1. calcium carbonate (P321, No. 150), (10-12)-oriented surface, top layer O, then CaCO, from the bulk band edges: hybrid DFT (HSE06) surface electron affinity (EA) 0.44 eV
2. In4BP2As3 (R3m, No. 160): DFT (PBEsol) E_f 0.01 eV/atom
3. AuGaSe2 (I-42m, No. 121): DFT (r2SCAN) hole effective mass (harmonic mean over directions) 0.543 m_0
4. MoCo (P4/mmm, No. 123), +1% biaxial strain in the (001) plane: PET-OMat-S (machine-learned potential) lowest ω_opt(Γ) (< 0 if imaginary) 173.5 cm-1
5. RbHg2F8 (P-1, No. 2): DFT (r2SCAN) absolute local spin moment on Hg including SOC 0.16 Bohr magnetons
6. θ-copper dialuminide (I4/mcm, No. 140): DFT (r2SCAN) compression modulus 115 GPa; vs measured: bulk modulus = 113.4 GPa (4.2 K, ultrasonic pulse-echo)
7. magnesium diselenite (Pbcn, No. 60): DFT (r2SCAN) V/N 13.4 Å³/atom
8. LaMgSnBi (Pmmm, No. 47): r²SCAN+rVV10 dNN(La–Sn) 3.35 Å, dNN(Mg–Bi) 3.35 Å
9. β-NaFeO2-type magnesium silicon nitride, at 600 K: DFT (r2SCAN) lattice thermal conductivity along the a axis 22 W/(m·K), lattice thermal conductivity along the b axis 25 W/(m·K), c-axis phonon thermal conductivity kph 25 W/(m·K)
10. HfZr6Rh2 (C2/m, No. 12): DFT (r2SCAN) Hf 5d partial density of states at the Fermi level per eV per Hf atom 0.60, Zr 4d partial density of states at the Fermi level per eV per Zr atom 0.92, Rh 4d partial density of states at the Fermi level per eV per Rh atom 0.32
11. IrSb2 (P21/c, No. 14): DFT (r2SCAN) V/N 22.4 Å³/atom
12. Mn4PaSnS8 (R3m, No. 160): hybrid DFT (HSE06) calculated band gap Eg 0.00 eV
13. Sr2NbN3 (C2/c, No. 15): r²SCAN shifted to the HSE06 gap refractive index n for 589 nm light polarised nearly normal to the b–c plane 2.45, refractive index at 589 nm at 7° to the c axis 2.51, refractive index along the b axis at 589 nm 2.52
14. YNb2Pd9 (P4/mmm, No. 123): DFT (r2SCAN) total magnetic moment per atom 0.10 μ_B/atom
15. Mg3Al2Si3O12 (Ia-3d, No. 230), V_O: DD-RSH-CAM (remark: further charges may be stable) trap level Et − Ev (2+/0) 5.59 eV, trap depth Ec − Et (2+/0) 3.66 eV
16. ZrRh3(100) [Pm-3m]/BaO(100) [Fm-3m] stack, coincidence cell 2: r²SCAN+rVV10 with HSE06 band edges (remark: this method failed a lab check: a barrier's change between two metals on one substrate) n-type SBH 0.935 eV, p-type SBH 2.29 eV
17. a-(SnO2)0.837(In2O3)0.099(Ga2O3)0.064: r²SCAN with HSE06's shift (remark: a learned potential made the glass) calculated Tauc bandgap Eg 2.252 eV, n(633 nm) 2.074
18. 3R-tungsten disulphide (R3m, No. 160): r²SCAN+SOC (remark: The undoped crystal's own electrons and holes change the coefficient by 10 μV/K or more up to 10¹⁸ per cm³ at 900 K, and the second set's often at heavier doping and lower temperature too. Those values hang on the gap, and on giving electrons and holes the same relaxation time. r2SCAN usually makes a gap too narrow. HSE06 gives these bands a gap of 1.45 eV) intrinsic Seebeck coefficient along the a axis at 600 K -98 μV/K, intrinsic Seebeck coefficient along the a axis at 900 K -94 μV/K, c-axis Seebeck coefficient αc (undoped, T = 600 K) -124 μV/K, c-axis Seebeck coefficient αc (undoped, T = 900 K) -63 μV/K
19. Bi5Se5S2 (C2/m, No. 12): r²SCAN+rVV10 occupied S 3p band center relative to the Fermi level -3.99 eV
20. Rh7Ge (Pmm2): DFT (PBEsol) E_f -0.10 eV/atom
21. AgCo5Al6 (Cmmm, No. 65): DFT-LDA D(E) averaged from about 0.4 eV below to about 0.4 eV above EF 0.583 states/eV per atom, near-EF spin polarization 6.38 %, largest single-site spin moment (m_max) 0.312 Bohr magnetons
22. BeSnP2 (I-42d, No. 122): DFT (r2SCAN) max. principal κL (300 K, BTE, r2SCAN) 36.91 W/(m·K)
23. TlSc2F7 (Cmmm, No. 65): DFT (r2SCAN) gravimetric heat capacity at constant volume (298 K) 0.499 J/g·K
24. Pb4GeSTe4 (I4mm, No. 107): PET-OMat-S (machine-learned potential) lowest ω_opt(Γ) (< 0 if imaginary) -72.63 cm-1